Experimentally, unstrained HfN (Fm-3m) has a volume of 11.53 Å³/atom (diffraction). When HfN [P63/mmc] (-0.75% uniaxial strain along [0001]) is calculated with HSE06, the volume is 11.5 Å³ per atom.

When α-Cu2P2O7 is calculated with r2SCAN, the mean electron effective mass is 10.00 electron masses.